Crystal  Space group  Case  measured  Functional  Remark  Result
monoclinic Sr2Ge3O8(100) surface  C2/m  terminated by Sr over O, from the bulk band edges  -  DFT-HSE06  -  surface ionization potential 3.4 eV
triclinic Bi4Cu3V2O14  P-1  -  -  DFT-r2SCAN  -  C45 0.9 GPa; C46 2.6 GPa; C56 -11.6 GPa
monoclinic KCm(NH2)4  C2/c  -  -  DFT-r2SCAN  -  n-type DOS effective mass 0.46 m₀; conduction-band effective DOS at room temperature 7.8e+18 per cm³; energy offset of the next same-spin conduction band 1.14 eV; hole effective mass m_h* 8.3 m₀; m*_DOS,h 10 m₀; effective valence band density of states (300 K) 8.3e+20 per cm³
monoclinic Sr2Ag3In  Cm  -  -  PET-MAD-S 1.6 (machine-learned potential)  -  incompressibility 40 GPa
orthorhombic CsAgZnTe2  Pnma  temperature: 300  -  Boltzmann equation in PET-MAD, on a structure that the potential relaxed and DFT didn't  -  mean frequency-normalised phonon linewidth at room temperature from MLIP-based Boltzmann transport 10.67 %
tetragonal Au5NiP  P4/mmm  -  -  DFT-PBEsol  doubtful  transverse wave speed c_T in a polycrystalline solid 1.359 km s⁻¹; elastic-constant Debye temperature T_D 180.2 K
monoclinic Y2CoZn3  Cm  -  -  DFT-r2SCAN  -  maximum integrated spin magnetization within an atomic sphere 1.71 μB
Mo2Ni3Pt4  C2/m  -  -  DFT-r2SCAN  -  unscreened plasma frequency 3.43 eV; root-mean-square Fermi velocity 3.22 ×10⁵ m/s; ρ_0λ product 15.3 ×10⁻¹⁶ Ω m²; lowest plasma frequency ω_p 2.57 eV; ħω_p (max) 3.81 eV; product of resistivity and electron mean free path along the most favourable axis 12.6 ×10⁻¹⁶ Ω m²
rhombohedral KYS2  R3m  -  KYS2 (R-3m): optical gap 4.01 eV (at room temperature, from photoluminescence excitation spectra, on an Eu-doped single crystal)  DFT-HSE06  -  theoretical bandgap 3.5 eV
trigonal Ti3NbZn8  P3m1  Ag substituting for Zn (Ag_{Zn}) (site 1 of 4), on 1 of 24 sublattice sites  -  DFT-r2SCAN  -  ΔE_sub 0.7 eV
glassy Al3NO3  -  Ge substituting for Al (Ge_{Al}), mean of the individual site values  -  DFT-r2SCAN  the same calculation in HSE06 failed its lab check in oxides; a learned potential made the glass  (+/0) CTL above the VBM 2.72 eV; acceptor ionization energy (0/-) 1.83 eV; (+/-) CTL above the VBM 2.28 eV
Ti2Ni2GaSb  I-42d  N on Sb's site  -  r²SCAN with HSE06 band edges  further charges may be stable  acceptor ionization energy (0/-) 0.51 eV; (0/-) CTL below the CBM 0.20 eV
Sc2Pt8As  P4/mmm  -  -  DFT-r2SCAN  -  theoretical bandgap 0.0 eV
tetragonal CaYCu4Si4  P4/mmm  -  -  DFT-r2SCAN  -  nearest-neighbour Si–Si distance 2.34 Å; Cu–Si nearest-neighbor distance 2.38 Å; Y–Si nearest-neighbor distance 3.05 Å; Ca–Si nearest-neighbor distance 3.06 Å
monoclinic Ba2Co3F10  C2/m  -  -  r²SCAN+U  -  effective mass of holes in the b direction 22 m₀
amorphous Ga58Sn42 oxide  -  -  -  DFT-r2SCAN  a learned potential made the glass  static dielectric constant ε_0 12.110